First-principles data

We ran HSE06 on a Cu dopant on a Mg site (site 1 of 2) in clinoenstatite-type MgGeO3 (1 in 8) and found that its computed largest energy gap near the Fermi level is 3.667 eV, its computed E_gap (HOMO-LUMO) is 3.667 eV, its net spin magnetic moment per cell is 1 μ_B and its largest local magnetic moment (spin contribution) is 0.802 μ_B. As measured, undoped MgGeO3 (Pbca) has an optical gap of 5.68 eV (polycrystal, 295 K, diffuse reflectance).
When a Na dopant on a Ca site in Li2CaGeO4 (I-42m) is calculated with r2SCAN with HSE06 band edges (remark: further charges may be stable), the (0/−1) thermodynamic transition level above the valence band edge is 1.22 eV and the (0/−1) thermodynamic transition level below the conduction band edge is 4.95 eV.
When scandium indium oxide (Sc9In3O2) (P-3m1) is calculated with r2SCAN, the density ρ is 4.84 g/cc, the energy above the convex hull of competing phases is 9 meV per atom, the E_coh is 4.76 eV/atom and the density of states at the Fermi level is 0.57 per eV per atom.
We ran r2SCAN on Y2(CN2)3 (C2/m) and found that its m*_DOS (electrons) is 2.8 m_e, its Nc at 300 K is 1.1e+20 cm⁻³, its energy distance from the lowest conduction band to the next is 1.11 eV, its effective mass of holes is 1.9 m_e, its DOS effective mass m*_DOS (holes) is 3.4 m_e and its effective density of states in the valence band at 300 K is 1.6e+20 cm⁻³.
When Zr2TiBi (Cmcm) is calculated with r2SCAN (remark: doubtful: it relaxed to a cell whose proportions differ from the given one's by over 8%), the volume per atom is 22.9 Å³ per atom.
We ran r2SCAN on Nb2S3 (C2/m) and found that its B0 is 93 GPa.
When ScTaFeRu intermetallic (P4mm) is calculated with r2SCAN+SOC, the m_orb(Ru) for M ∥ a is -0.002 μ_B.
When lead cadmium tin selenide (Pb2CdSnSe4) (R3m) (+0.8% uniaxial strain along [0001]) is calculated with r2SCAN, the lowest optical phonon frequency at Γ (imaginary shown as negative) is 29.50 1/cm.
We ran r2SCAN+rVV10 on rubidium lithium strontium chloride (RbLiSrCl4) (P21/m) and found that its electric field gradient (EFG) Vzz at rubidium nuclei is -2.38 ×10²¹ V/m², its ηQ(Rb) is 0.21, its magnitude of the Rb quadrupole coupling constant is 7.68 MHz, its highest Rb NQR frequency is 3.87 MHz, its electric field gradient (EFG) Vzz at lithium nuclei is -0.041 ×10²¹ V/m² and its ηQ(Li) is 0.04.
When SrCaNi(PO4)2 (P-1) is calculated with r2SCAN+U, the elastic constant C44 is 50.3 GPa, the elastic constant C55 is 45.5 GPa, the elastic constant C66 is 36.9 GPa, the elastic constant C14 is 10.1 GPa, the elastic constant C15 is 16.6 GPa and the elastic constant C16 is 6.4 GPa.
We ran HSE06 on Rb3Lu(BO3)2 (P-3m1) and found that its computed bandgap is 4.35 eV.
We ran r2SCAN on the neutral Cd vacancy (next to 1 S and 3 Se) in Cd2ZnS2Se (P3m1) (24-atom cell) and found that its computed largest energy gap near the Fermi level is 1.449 eV and its computed E_gap (HOMO-LUMO) is 0.000 eV.
We ran r2SCAN+rVV10 on Cs3La2TbSe6 (C2/m) (remark: 4f levels left out) and found that its energy above the ground-state hull is 6 meV per atom and its density ρ is 5.25 g/cc.
We ran r2SCAN on Ca2Pt4GeAs3 (P-4m2) and found that its Ca 3d PDOS at EF (states/eV/Ca atom) is 0.35, its Pt 5d PDOS at EF (states/eV/Pt atom) is 0.52, its Ge 4s PDOS at EF (states/eV/Ge atom) is 0.16, its Ge 4p PDOS at EF (states/eV/Ge atom) is 0.38, its As 4s PDOS at EF (states/eV/As atom) is 0.089 and its As 4p PDOS at EF (states/eV/As atom) is 0.55.
We ran HSE06 on Ba3Lu2O5Se (P4/mmm) and found that its computed minimum direct energy gap is 3.66 eV, its computed fundamental gap including spin–orbit effects is 3.52 eV and its computed Eg^dir (with SOC) is 3.52 eV.
We ran r2SCAN on SmIrIn2 intermetallic (Cmcm) and found that its volume per atom is 22.4 Å³ per atom.